Computed values

Task: estimate the HSE06 result for Na<sub>2</sub>SbO(OH)<sub>5</sub> (P-1).
Answer: calculated min. direct gap 5.39 eV, calculated SOC-corrected band gap 5.27 eV and calculated spin-orbit-corrected direct band-gap energy 5.39 eV

Q: What does HSE06 give for K<sub>2</sub>Cu<sub>2</sub>SeS (Amm2)?
A: The calculated min. direct gap is 2.63 eV and the calculated SOC-corrected band gap is 2.54 eV.

Q: What does HSE06 give for Be2C (Fm-3m)?
A: The calculated min. direct gap is 5.14 eV and the calculated SOC-corrected band gap is 1.91 eV.

Task: estimate the HSE06 result for AgRu<sub>2</sub>(P<sub>2</sub>O<sub>7</sub>)<sub>2</sub> (P-1).
Answer: calculated min. direct gap 0.22 eV

Q: What does HSE06 give for C20H15NO (P-1)?
A: The calculated min. direct gap is 2.82 eV and the calculated SOC-corrected band gap is 2.82 eV.

Task: estimate the HSE06 result for C5H13NO (P21/c).
Answer: calculated min. direct gap 6.57 eV and calculated SOC-corrected band gap 6.56 eV

Q: What does HSE06 give for Li2DyYS4 (P2/m) (remark: 4f levels left out)?
A: The calculated min. direct gap is 2.87 eV.

Q: What does HSE06 give for K2TlGaF6 (R-3)?
A: The calculated min. direct gap is 6.18 eV, the calculated SOC-corrected band gap is 5.68 eV and the calculated spin-orbit-corrected direct band-gap energy is 5.96 eV.

Task: estimate the HSE06 result for inverse spinel NiAl<sub>2</sub>O<sub>4</sub> (Imma).
Answer: calculated min. direct gap 4.03 eV

Q: What does HSE06 give for C22H24Cl2N2O4 (P-1)?
A: The calculated min. direct gap is 2.63 eV and the calculated SOC-corrected band gap is 2.63 eV.

Q: What does HSE06 give for KOsF<sub>8</sub> (P4/nmm)?
A: The calculated min. direct gap is 2.88 eV.

Task: estimate the HSE06 result for Ca<sub>3</sub>Y<sub>3</sub>AgTe<sub>8</sub> (R-3m).
Answer: calculated min. direct gap 0.64 eV, calculated SOC-corrected band gap 0.46 eV and calculated spin-orbit-corrected direct band-gap energy 0.64 eV

Q: What does HSE06 give for Mg<sub>2</sub>Ge<sub>3</sub>O<sub>8</sub> (P4<sub>3</sub>32)?
A: The calculated min. direct gap is 5.45 eV, the crystallographic density D<sub>x</sub> is 4.68 g/cm^3 and the energy above the lowest-energy combination of other phases is 37 meV per atom.

Q: What does HSE06 give for MnSiF<sub>6</sub> (R-3)?
A: The calculated min. direct gap is 6.89 eV.

Task: estimate the HSE06 result for Sr<sub>2</sub>HfS<sub>4</sub> (Pbam).
Answer: calculated min. direct gap 2.39 eV, calculated SOC-corrected band gap 2.38 eV and calculated spin-orbit-corrected direct band-gap energy 2.38 eV

Q: What does HSE06 give for C<sub>9</sub>H<sub>14</sub>Cl<sub>3</sub>HgN (Ama2)?
A: The calculated min. direct gap is 4.45 eV, the calculated SOC-corrected band gap is 4.40 eV and the calculated spin-orbit-corrected direct band-gap energy is 4.46 eV.

Task: estimate the HSE06 result for CdI2-type ZrSe<sub>2</sub>.
Answer: calculated min. direct gap 1.80 eV and calculated SOC-corrected band gap 0.81 eV
As measured, it has a smallest direct gap of 1.61 eV and an optical gap of 1.2 eV (C6 (CdI2 type), 298 K).

Task: estimate the HSE06 result for SrZr<sub>6</sub>O<sub>2</sub>F<sub>22</sub> (P6<sub>3</sub>mc).
Answer: calculated min. direct gap 6.78 eV and calculated SOC-corrected band gap 6.77 eV

Q: What does HSE06 give for Th<sub>3</sub>CmO<sub>8</sub> (R-3m)?
A: The calculated min. direct gap is 0.32 eV.

Q: What does HSE06 give for Li<sub>4</sub>SrSb<sub>2</sub> (R-3m)?
A: The calculated min. direct gap is 2.07 eV, the calculated SOC-corrected band gap is 0.96 eV and the calculated spin-orbit-corrected direct band-gap energy is 1.85 eV.

Task: estimate the HSE06 result for KMgAsSe<sub>3</sub> (P2<sub>1</sub>/m).
Answer: calculated min. direct gap 1.99 eV and calculated SOC-corrected band gap 1.59 eV

Task: estimate the HSE06 result for SeBrCl<sub>3</sub> (Cc).
Answer: calculated min. direct gap 3.33 eV and calculated SOC-corrected band gap 3.20 eV

Q: What does HSE06 give for BaSrInSbO<sub>6</sub> (F-43m)?
A: The calculated min. direct gap is 2.87 eV and the calculated SOC-corrected band gap is 2.87 eV.

Q: What does HSE06 give for Sr<sub>3</sub>Ca<sub>3</sub>As<sub>4</sub>P<sub>2</sub> (P-62m)?
A: The calculated min. direct gap is 1.69 eV and the calculated SOC-corrected band gap is 0.67 eV.